{"formula": "NiHgGe2O6", "sg": "No. 15", "xc": "r2SCAN+U", "conduction-band density-of-states effective mass [m₀]": 0.34, "effective conduction band density of states (300 K) [cm^-3]": 5e+18, "energy separation to the next conduction band of the same spin [eV]": 2.14, "effective mass of holes [m₀]": 5.3, "hole density-of-states effective mass [m₀]": 8.1, "effective density of states in the valence band at 300 K [cm^-3]": 5.7e+20}
{"formula": "Pb3Ru4Mn", "sg": "No. 139", "case": "(001) biaxial strain, ε = +1.6%", "xc": "AM05", "mean density of states in a window of roughly ±0.4 eV centred on E_F [states/eV per atom]": 0.716, "maximum spin magnetic moment on a single atom [μ_B]": 3.561}
{"formula": "Sr2CaLaS4", "sg": "P2/m", "xc": "r2SCAN+rVV10", "C46 [GPa]": 17.7}
{"formula": "CuCoSiS4", "sg": "Imma", "xc": "r²SCAN", "bulk modulus B_0 [GPa]": 116}
{"formula": "Ga2MgTe2Se2", "sg": "No. 1", "xc": "r2SCAN+rVV10 and r2SCAN", "Fröhlich α (electrons)": 0.421, "polaron binding energy for electrons [meV]": 12, "polaron-renormalized electron effective mass [m₀]": 0.22, "hole Fröhlich coupling constant": 0.895, "hole polaron stabilization energy [meV]": 26, "polaron-renormalized hole effective mass [m₀]": 0.82}
{"formula": "K2ZnSb(SH)S3", "sg": "P-1", "case": "electrons", "xc": "r2SCAN + SOC", "maximum power factor per unit relaxation time (PF/τ) at 300 K [×10¹⁰ W/(m K² s)]": 9.4, "maximum power factor per unit relaxation time (PF/τ) at 600 K [×10¹⁰ W/(m K² s)]": 14, "maximum power factor per unit relaxation time (PF/τ) at 900 K [×10¹⁰ W/(m K² s)]": 16}
{"formula": "BaBiCuTe2Se", "sg": "Cmc21", "xc": "GGA-PBEsol", "electron effective mass m* [m₀]": 0.18}
{"formula": "AgBaP", "sg": "No. 194", "xc": "r²SCAN", "heat of formation [eV per atom]": -0.89}
{"formula": "ordered CuGaTe1.5S0.5", "sg": "No. 5", "case": "Fe(Cu) center", "xc": "the study of a defect (r2SCAN+rVV10, along one configuration coordinate)", "full width at half-maximum (FWHM) of the defect-related PL band at 300 K [eV]": 0.20, "Huang-Rhys factor of the defect": 6.5}
{"formula": "ordered Cd0.5Zn0.5SnSb2", "sg": "No. 82", "xc": "r2SCAN+rVV10", "remark": "may be too low, without LO-TO splitting", "largest phonon frequency in the Brillouin zone [1/cm]": 194}
{"formula": "Hg3BrF", "sg": "No. 44", "xc": "r2SCAN+rVV10 shifted to the HSE06 gap", "calculated absorption onset energy minus bandgap [eV]": 0.09, "limiting efficiency of a 0.5-micrometre-thick solar cell based on the direct absorption spectrum [%]": 29.1}
{"formula": "rhombohedral Sb2Se3", "xc": "HSE", "calculated minimum direct band gap [eV]": 0.32, "experiment": "Sb2Se3 (phase not stated): smallest direct gap 1.17 eV (polycrystal, stoichiometric)"}
{"formula": "KRaTaS4", "sg": "P21/m", "xc": "r2SCAN+rVV10", "occupation n_3p per K atom": 6.0, "K 3p-band center vs. VBM (occupied states) [eV]": -12.68, "occupation n_5d per Ta atom": 3.7, "occupation n_3p per S atom": 4.8, "S 3p-band center vs. VBM (occupied states) [eV]": -1.51}
{"formula": "GaSrC", "sg": "No. 12", "xc": "r²SCAN", "C11 [GPa]": 96.1, "C12 [GPa]": 29.6, "C13 [GPa]": 30.7, "C22 [GPa]": 99.1, "C23 [GPa]": 19.6, "C33 [GPa]": 79.4}
{"formula": "β-MoMgO4", "xc": "PET-MAD (a learned potential that was trained on r2SCAN), at its own relaxed structure and not DFT's", "volume per atom [Å³/atom]": 13.4, "experiment": "volume 13.23 Å³/atom (293 K, diffraction)"}
{"formula": "Co2Fe2Y", "sg": "No. 139", "xc": "r²SCAN", "volume per atom [Å³/atom]": 15.1}